Q: What does PBEsol give for ordered BaSe0.4S0.4Te0.2 (Immm)?
A: The formation enthalpy is -2.0 eV per atom.

Q: What does B3LYP give for Ca15ThSn16O48 (R3)?
A: The formation enthalpy is -2.4 eV per atom.

Task: estimate the PBEsol result for Pd2B (P63/mmc).
Answer: formation enthalpy -0.2 eV per atom

Q: What does r2SCAN give for Ti2SiC3 (R3m)?
A: The formation enthalpy is -0.5 eV per atom.

Task: estimate the r2SCAN result for YMgCuZn (F-43m).
Answer: formation enthalpy -0.3 eV per atom

Q: What does N12 give for ordered CuIn0.5Ga0.5Se2 (I-42m)?
A: The formation enthalpy is -0.4 eV per atom.

Task: estimate the HSEsol result for C15 YIr2 (Fd-3m).
Answer: formation enthalpy -0.9 eV per atom
Measurements on it find a formation enthalpy of -178.2 kJ/mol (powder, direct synthesis calorimetry at 1473 K).

Q: What does vdW-DF3-opt2 give for Sr2PdZn (R3m) (remark: doubtful: it includes the strain energy of another functional's geometry)?
A: The formation enthalpy is -0.5 eV per atom.